DFT results

Crystal & Symmetry & Case & Method & Atomic volume [Å³ per atom] & observed \\
\hline
KRb2Pb2Cl8 & P-1 & - & PET-MAD-S 1.6 (machine-learned potential) & 42.6 & - \\
orthorhombic GeS & Pnma & - & PET-OMATPES (a learned potential that was trained on r2SCAN), at its own relaxed structure and not DFT's & 21.9 & volume = 20.48 Å³/atom (diffraction) \\
V2Ta2Mo3 & C2/m, #12 & - & DFT (PBEsol) & 15.3 & - \\
magnetoplumbite (PbFe12O19) & - & - & DFT (r2SCAN) & 10.7 & volume = 10.44 Å³/atom (diffraction) \\
Ti8Mo2NiPt & I4/mmm & +0.75% biaxial strain in the (100) plane & DFT (PBEsol) & 15.4 & - \\
Sc2AlGeC & P4/mmm, #123 & - & DFT (r2SCAN) & 15.9 & - \\
Hf2NiGe2 & C2/m & - & DFT (r2SCAN) & 16.3 & - \\
ZrCoNiSi2 & I-4m2, #119 & [001] axis strained uniaxially by -1% & AM05 & 13.2 & - \\
Sb2STeSe & P2/m, #10 & - & vdW-DF2 & 32.1 & - \\
orthorhombic MgSiN2 & Pna21 & -0.8% uniaxial strain along [001] & DFT (PBEsol) & 10.6 & - \\
Li2CaAt4 & C2/m & - & r2SCAN+rVV10 & 35.7 & - \\
Li2CuP & F-43m, #216 & - & hybrid DFT (HSE06) & 12.0 & Li2CuP (P-3m1): volume = 13.68 Å³/atom (diffraction) \\
CdAsP & C2 & - & DFT (r2SCAN) & 21.5 & - \\
Ni2PtNpO8 & Cmmm, #65 & - & r2SCAN+U & 11.2 & - \\
Ba3Au4 & Immm & - & DFT (r2SCAN) & 31.9 & - \\
LaPtAuCd2 & P4/nmm, #129 & - & DFT (r2SCAN) & 22.9 & - \\
CdInGaGeN4 & I-4, #82 & - & hybrid DFT (HSE06) & 13.1 & - \\
Sr2Mn2OS2F2 & I4/mmm, #139 & - & r2SCAN+rVV10 & 16.6 & - \\
RuB & P-6m2, #187 & - & rSCAN & 10.1 & - \\
ordered Zr0.75Ti0.25Se & Fdd2, #43 & - & DFT (r2SCAN) & 19.4 & - \\
Ba4CaNb3O12 & Im-3m, #229 & - & DFT (r2SCAN) & 14.4 & - \\
Pt3ZnGa2 & P4/mmm, #123 & - & MACE-MPA-0 (machine-learned potential) & 15.0 & - \\
Bi2MgCd2Br12 & P-31m, #162 & - & DFT (r2SCAN) & 33.0 & - \\
Rb2PI5 & I4mm, #107 & - & hybrid DFT (HSE06) & 46.2 & - \\